* MoH5C9O3F3 [P1]: HSE06 calculated band-gap energy 4.13 eV
* LaCeOs2P2O2 [P4mm]: r²SCAN plasma energy 2.06 eV, Fermi-surface rms average of vF 2.10 ×10⁵ m/s, product of electrical resistivity ρ and carrier mean free path λ 33.0 ×10⁻¹⁶ Ω m², minimum plasma frequency 0.30 eV, plasma frequency along the direction where it is highest 2.51 eV, resistivity–mean free path product along the best axis 22.4 ×10⁻¹⁶ Ω m²
* ErVO4 [I41/amd]: B3LYP orientation-averaged shear modulus G 56.1 GPa, aggregate Young's modulus 148 GPa, aggregate Poisson's ratio 0.322, elastic constant C11 250 GPa, elastic constant C12 47.8 GPa, elastic constant C13 88.5 GPa [experiment: C11 256.6 GPa (Brillouin scattering), C12 53 GPa (Brillouin scattering), C13 79 GPa (Brillouin scattering)]
* C₃₂H₃₂ClN₄O₄Ru₂ [No. 82]: HSE06 calculated minimum direct band gap 2.30 eV
* NbV5W6 [Immm]: r²SCAN hyperbolic bandwidth 0.00 eV, average interband contribution to Im(ε) in the 800–2500 nm range 29
* CaBiO₂Cl(010) surface [No. 11], 4.1 Å thick layer: r²SCAN calculated min. direct gap 3.625 eV
* Sc₆SbS₄ [No. 63]: r²SCAN average volume per atom 19.4 Å³/atom
* rutile stannic oxide, Ga-Ga pair (Ga(Sn)–Ga(Sn)): HSE06 (remark: the host may rearrange around Ga_Sn–Ga_Sn(+1)) total magnetic moment in charge state +1 3 μB
* Ca₆Tl₅Sn [No. 65]: r²SCAN interband imaginary permittivity ε″ at 3 eV 7.6, interband imaginary permittivity ε″ at 5 eV 5.6
* Y2RhIrGe2 [Pmc21]: r²SCAN dNN(Rh–Ge) 2.52 Å, dNN(Ir–Ge) 2.54 Å, dNN(Y–Ge) 2.98 Å
* Pt₂Ga [No. 51]: r²SCAN interband imaginary permittivity ε″ at 0.5 eV 37, interband imaginary permittivity ε″ at 0.75 eV 32, interband imaginary permittivity ε″ at 1 eV 36, interband imaginary permittivity ε″ at 1.25 eV 41, interband imaginary permittivity ε″ at 1.5 eV 45, interband imaginary permittivity ε″ at 2 eV 34
* tantalum oxide phosphate (TaO(PO₄)) [No. 62], Ta vacancy: r2SCAN with HSE06 band edges (remark: further charges may be stable; By its imaginary polar vibration the perfect crystal would distort at 0 K, and these numbers are for the undistorted form) (2+/3+) CTL above the VBM 0.75 eV, (2+/3+) CTL below the CBM 3.81 eV, (0/2+) CTL above the VBM 1.32 eV, (0/2+) CTL below the CBM 3.24 eV, (1-/0) CTL above the VBM 1.78 eV, (1-/0) CTL below the CBM 2.78 eV
* Ni5Rh2Cu2 [C2/m]: r²SCAN plasma energy 4.65 eV, Fermi-surface rms average of vF 3.38 ×10⁵ m/s, product of electrical resistivity ρ and carrier mean free path λ 10.7 ×10⁻¹⁶ Ω m², minimum plasma frequency 4.24 eV, plasma frequency along the direction where it is highest 4.93 eV, resistivity–mean free path product along the best axis 9.69 ×10⁻¹⁶ Ω m²
* LaPd₃In₂ [No. 62]: r²SCAN product of resistivity and electron mean free path along the least favourable axis 37.9 ×10⁻¹⁶ Ω m²
* P2Te2O9 [Cc], at 300 K: r²SCAN cubic anharmonic force as a percentage of the harmonic force at classical thermal displacements 13, four-phonon percentage of the total scattering rate of heat-carrying phonons 19, coherences' conductivity κC as a percentage of total lattice thermal conductivity 14
* iridium(IV) sulfide (IrS₂) [No. 62]: r²SCAN ⟨ħω_LO⟩ 37 meV
* Sr2MnTaO6 [P21/c], at 600 K: r2SCAN+U heat-carrier mean free path (median) 4.6 nm, median group velocity of heat-carrying phonons 2.7 km/s, median relaxation time τ of the heat carriers 1.7 ps
* Ca₃CSe [No. 8]: r²SCAN mass per unit volume 2.61 g/cm³, signed distance to the hull of all other phases (positive above) 79 meV atom⁻¹, E_coh per atom 4.22 eV per atom, electronic density of states at the Fermi level N(EF) 0.35 per eV per atom
* NbMoS₃Se [No. 156], uniaxial [112̄0] strain of +1.5%: r2SCAN+D3(BJ) a 3.286 Å, cell parameter along the c axis 12.34 Å, mass per unit volume 5.186 g/cm³, ⟨dNN⟩ 2.453 Å, minimum first-shell coordination distance d_min of Se 2.524 Å, distance from Se to its farthest first-shell neighbor 2.539 Å
* ZrAgGe₂ [No. 129]: HSE06 lowest optical phonon frequency at Γ (imaginary shown as negative) 76.69 cm-1
* Fe2Pd6Pt [P21/c]: r²SCAN Fe-projected spin moment magnitude from a calculation with spin-orbit coupling 3.47 μB, Pd-projected spin moment magnitude from a calculation with spin-orbit coupling 0.30 μB, Pt-projected spin moment magnitude from a calculation with spin-orbit coupling 0.33 μB, net spin magnetisation including spin-orbit coupling 8.88 μB per formula unit
* La₂Ni₃P₄ [No. 115]: r²SCAN ε′(633 nm) 4.5, imaginary dielectric function ε2(633 nm) 16
* YbSb2O4Cl [P4/mmm]: r²SCAN E_hull 0.0 meV atom⁻¹, E_coh per atom 4.55 eV per atom, mass per unit volume 6.96 g/cm³, ΔEf with SOC -2.080 eV per atom
* Y2CuO4 [I4/mmm]: r2SCAN linear response (remark: above the gap, and may be far too high) magnon bandwidth from linear-response theory 553 meV
* AgCd₂GaTe₄ [No. 121], neutral Cd vacancy, Cd-rich limit: r2SCAN+rVV10 energy of formation 2.13 eV
* Ba₃InP [No. 12]: r2SCAN+rVV10 average net Bader charge per Ba atom 1.15 e, average net Bader charge per In atom -1.57 e, average net Bader charge per P atom -1.88 e
* ZrCuSiP [No. 129]: r²SCAN mean on-site interatomic force constant (IFC) for Zr 203 N/m, mean on-site interatomic force constant (IFC) for Cu 98 N/m, mean on-site interatomic force constant (IFC) for Si 147 N/m, mean on-site interatomic force constant (IFC) for P 165 N/m
* LiAl(NH2)4 [P21/c], Mg on Li's site, in equilibrium with the phases into which the crystal would decompose: r2SCAN+rVV10 with HSE06 band edges (remark: further charges may be stable) defect formation energy at mid-gap -0.09 eV
* Ag₂CuNiF₆ [No. 14]: HSE06 max abs(m) in Ni atomic spheres 1.74 μB, max abs(m) in Cu atomic spheres 0.82 μB
* WMo₃Se₈ [No. 187], absolute temperature 300 K: r2SCAN+rVV10 median group speed of heat-carrying modes in the direction of best heat conduction 2.4 km/s, median relaxation time of heat-carrying phonons along the highest-κ direction 36 ps
* K₂AlO₂F [No. 164]: BEEF-vdW direction-averaged hole mass mh (harmonic mean) 5.535 m_0
* PtHg₄ [No. 229]: r2SCAN with spin–orbit coupling (remark: The undoped crystal's own electrons and holes change the coefficient by 10 μV/K or more up to 10²¹ per cm³ at 300 K, up to 10²¹ at 600 K and up to 10²¹ at 900 K, and the second set's often at heavier doping and lower temperature too. Those values hang on the overlap, and on giving electrons and holes the same relaxation time. HSE06 gives these bands no gap) undoped electrical conductivity over relaxation time at room temperature 160 ×10¹⁸ per Ω m s, undoped electrical conductivity over relaxation time at 600 K 160 ×10¹⁸ per Ω m s, undoped electrical conductivity over relaxation time at 900 K 160 ×10¹⁸ per Ω m s